Formula; Space group; System; observed; Functional; Result
Gd2Cu5Ga12; I4/mmm; -; -; PBEsol, harmonic, at constant volume; constant-volume heat capacity at 298 K (PBEsol, harmonic approximation) 452 J/(mol K)
CaBi2Br2; R-3m; -; -; a learned potential, harmonic, at constant volume, on a structure that the potential relaxed and DFT didn't; lattice specific heat C_v at 298 K (harmonic phonons, ML potential) 121.5 J/(mol K)
B1 PbTe; -; -; linear thermal expansion coefficient 19.8 10⁻⁶/K (cubic, 300 K), Grüneisen parameter 2 (approximate value), heat capacity 50.7 J/(mol K) (NaCl type, 300 K), standard entropy 27.6 cal/(mol K) (single crystal, 298 K); GGA-PBE; "mean coefficient of linear thermal expansion at T = 300 K 25.25 ppm/°C; Grüneisen parameter at 300 K 2.611; heat capacity at 300 K under constant pressure 52.38 J/(mol K); S_298.15 112.90 J/(mol K)"
CaLu2O4; Fd-3m; -; -; PBEsol, quasi-harmonic to first order, at constant pressure; molar heat capacity C_p at 300 K using the PBEsol functional 144.9 J/(mol K)
RhNbO4; Imma; -; -; PBEsol, quasi-harmonic to first order, at constant pressure; molar heat capacity C_p at 300 K using the PBEsol functional 110.4 J/(mol K)
hexagonal Li3P; P63/mmc; -; -; PET-OMAD-S (machine-learned potential); S_298.15 78.96 J/(mol K)
KRh2P2; I4/mmm; -; -; GGA-PBEsol; "lowest zone-center optical phonon frequency (negative if imaginary) 99.09 1/cm; mean coefficient of linear thermal expansion at T = 300 K 15.74 ppm/°C; Grüneisen parameter at 300 K 1.192; heat capacity at 300 K under constant pressure 115.20 J/(mol K); S_298.15 145.60 J/(mol K)"
TlInI2; Fm-3m; temperature: 300; -; PET-OMat, anharmonic (SCPH), at 300 K (on a structure that the potential relaxed and DFT didn't); "SCPH atomic volume at 300 K using a machine learning interatomic potential 41.24 Å³/atom; vibrational entropy at 300 K from SCPH with a machine-learning potential 270.4 J/(mol K)"
ZrSiS; P4/nmm; -; -; PET-OMAD-S (machine-learned potential); S_298.15 69.72 J/(mol K)
BaOsPF; P4/nmm; -; -; PBEsol, quasi-harmonic to first order, at constant pressure; molar heat capacity C_p at 300 K using the PBEsol functional 92.0 J/(mol K)
Na2Tl; P-3m1; -; -; PET-OMAD, harmonic (on a structure that the potential relaxed and DFT didn't); "MLIP ratio of the top to the bottom of the first phonon gap (1 if gapless) 1; vibrational zero-point energy calculated with a machine learning force field 17.3 meV/atom; vibrational entropy at 298 K from a machine-learning potential 149.4 J/(mol K); lattice specific heat C_v at 298 K (harmonic phonons, ML potential) 73.2 J/(mol K)"
CaSiB5; P4mm; -; -; a learned potential, harmonic, at constant volume, on a structure that the potential relaxed and DFT didn't; lattice specific heat C_v at 298 K (harmonic phonons, ML potential) 107.1 J/(mol K)
Cs6OTe2; Fm-3m; temperature: 300; -; PET-OMAD, anharmonic (SCPH), at 300 K (on a structure that the potential relaxed and DFT didn't); "SCPH atomic volume at 300 K using a machine learning interatomic potential 42.17 Å³/atom; vibrational entropy at 300 K from SCPH with a machine-learning potential 505.8 J/(mol K)"
rock salt CaSe; Fm-3m; at 4 GPa; "CaSe (B1, Fm-3m) at ambient pressure: heat capacity 48.1 J/(mol K) (298.15 K); CaSe (Fm-3m) at ambient pressure: standard entropy 67 J/(mol K) (single crystal, 298 K)"; DFT-LDA; "mean coefficient of linear thermal expansion at T = 300 K 10.36 ppm/°C; Grüneisen parameter at 300 K 1.346; heat capacity at 300 K under constant pressure 47.44 J/(mol K); S_298.15 63.92 J/(mol K)"
NiZrSe2; P3m1; -; -; PBEsol, harmonic; "ω_upper/ω_lower for the first phonon band gap (PBEsol, 1 if none) 1; phonon zero-point energy (ZPE) with the PBEsol functional 32.5 meV/atom; PBEsol vibrational entropy S_vib at 298 K 129.2 J/(mol K)"
L21 TiNi2Ga; -; -; -; PET-OMAD-S (machine-learned potential); "lowest zone-center optical phonon frequency (negative if imaginary) 119.9 1/cm; mean coefficient of linear thermal expansion at T = 300 K 14.37 ppm/°C; Grüneisen parameter at 300 K 2.303; heat capacity at 300 K under constant pressure 96.52 J/(mol K); S_298.15 132.08 J/(mol K)"
CoF2; Fm-3m; -; CoF2 (P42/mnm): heat capacity 68.78 J/(mol K) (298.15 K); PBEsol, harmonic; constant-volume heat capacity at 298 K (PBEsol, harmonic approximation) 64.5 J/(mol K)
diamond cubic Sn; -; -; "linear thermal expansion coefficient 5.3 10⁻⁶/K (α), heat capacity 25.8 J/(mol K) (298.15 K, evaluated compilation), standard entropy 44.8 J/(mol K) (gray, diamond, 298 K, third-law calorimetry); Sn (I41/amd): Grüneisen parameter 2.11 (293 K)"; PET-OMAD-S (machine-learned potential); "mean coefficient of linear thermal expansion at T = 300 K 4.914 ppm/°C; Grüneisen parameter at 300 K 0.534; heat capacity at 300 K under constant pressure 24.22 J/(mol K); S_298.15 45.04 J/(mol K)"
3R-CuCrO2; -; -; heat capacity 76.52 J/(mol K) (powder, 298.15 K, DSC and drop calorimetry); a learned potential, quasi-harmonic to first order, at constant pressure, on a structure that the potential relaxed and DFT didn't; heat capacity at constant pressure at 300 K by a learned potential 74.4 J/(mol K)
Ge2C; I41/amd; -; -; PET-OMAD-S (machine-learned potential); "lowest zone-center optical phonon frequency (negative if imaginary) 112.4 1/cm; mean coefficient of linear thermal expansion at T = 300 K 5.206 ppm/°C; Grüneisen parameter at 300 K 0.843; heat capacity at 300 K under constant pressure 60.33 J/(mol K); S_298.15 68.13 J/(mol K)"
Li5NpO6; P3112; element: Np; -; harmonic phonons in HSE06 (as a correction to r2SCAN's); "high-to-low edge ratio of the lowest-lying vibrational band gap with the HSE06 hybrid functional (1 for a gapless spectrum) 1.00; zero-point vibrational energy calculated with HSE06 64.6 meV/atom; vibrational entropy at 298 K (HSE06) 223 J/(mol K); isochoric phonon heat capacity at 298 K (harmonic, HSE06 hybrid functional) 234 J/(mol K); Np phonon band center from HSE06 187 1/cm; average force constant of neptunium (HSE06) 977 N/m"
SrNiN; P42/mmc; -; -; a learned potential, harmonic, at constant volume, on a structure that the potential relaxed and DFT didn't; lattice specific heat C_v at 298 K (harmonic phonons, ML potential) 62.1 J/(mol K)
InGaAlSb3; Imm2; -; -; GGA-PBEsol; "lowest zone-center optical phonon frequency (negative if imaginary) 41.82 1/cm; mean coefficient of linear thermal expansion at T = 300 K 4.310 ppm/°C; Grüneisen parameter at 300 K 0.499; heat capacity at 300 K under constant pressure 141.90 J/(mol K); S_298.15 235.44 J/(mol K)"
B3N2P; I-4m2; -; -; PET-OMAD-S (machine-learned potential); "lowest zone-center optical phonon frequency (negative if imaginary) 358.1 1/cm; mean coefficient of linear thermal expansion at T = 300 K 3.045 ppm/°C; basal-plane linear expansion coefficient α_⊥ at 300 K 6.131 ppm/°C; α_c at 300 K -3.126 ppm/°C; Grüneisen parameter at 300 K 0.950; heat capacity at 300 K under constant pressure 68.88 J/(mol K)"
ThIrSi; P63/mmc; -; -; r2SCAN, harmonic; "upper-to-lower edge frequency ratio of the lowest phonon band gap (r2SCAN, 1 if no gap) 1.57; phonon zero-point energy computed with the r2SCAN functional 27.4 meV/atom; DFT (r2SCAN) vibrational entropy at T = 298 K 125.1 J/(mol K)"
LiPt2Al; I4/mmm; -; -; PBEsol, harmonic; "ω_upper/ω_lower for the first phonon band gap (PBEsol, 1 if none) 1.82; phonon zero-point energy (ZPE) with the PBEsol functional 45.1 meV/atom; PBEsol vibrational entropy S_vib at 298 K 113.2 J/(mol K); constant-volume heat capacity at 298 K (PBEsol, harmonic approximation) 86.8 J/(mol K)"
LuCrC2; Pnma; -; -; a learned potential, quasi-harmonic to first order, at constant pressure, on a structure that the potential relaxed and DFT didn't; heat capacity at constant pressure at 300 K by a learned potential 76.4 J/(mol K)
ordered Cd0.5Hg0.5Te; R3m; -; -; GGA-PBEsol; "lowest zone-center optical phonon frequency (negative if imaginary) 24.44 1/cm; mean coefficient of linear thermal expansion at T = 300 K 6.001 ppm/°C; Grüneisen parameter at 300 K 0.636; heat capacity at 300 K under constant pressure 49.02 J/(mol K); S_298.15 100.02 J/(mol K)"
YLu3Pt4Sb4; P-43m; -; -; GGA-PBEsol; "mean coefficient of linear thermal expansion at T = 300 K 9.197 ppm/°C; Grüneisen parameter at 300 K 1.791; heat capacity at 300 K under constant pressure 294.1 J/(mol K); S_298.15 477.1 J/(mol K)"
V3O; C2/m; element: O; -; PET-MAD, harmonic (on a structure that the potential relaxed and DFT didn't); "MLIP ratio of the top to the bottom of the first phonon gap (1 if gapless) 1.09; vibrational zero-point energy calculated with a machine learning force field 54.9 meV/atom; vibrational entropy at 298 K from a machine-learning potential 80.4 J/(mol K); lattice specific heat C_v at 298 K (harmonic phonons, ML potential) 83.6 J/(mol K); average vibrational frequency of O from a machine-learning potential 434 1/cm; single-axis rms vibrational amplitude of oxygen at 298 K with a machine learning interatomic potential 0.068 Å"
B2 TiRu; -; -; -; GGA-PBEsol; "mean coefficient of linear thermal expansion at T = 300 K 6.408 ppm/°C; Grüneisen parameter at 300 K 1.676; heat capacity at 300 K under constant pressure 46.16 J/(mol K); S_298.15 52.16 J/(mol K)"
Na3Al3B4O12; I-43d; element: Na; -; a learned potential, harmonic, at constant volume, on a structure that the potential relaxed and DFT didn't; lattice specific heat C_v at 298 K (harmonic phonons, ML potential) 339 J/(mol K)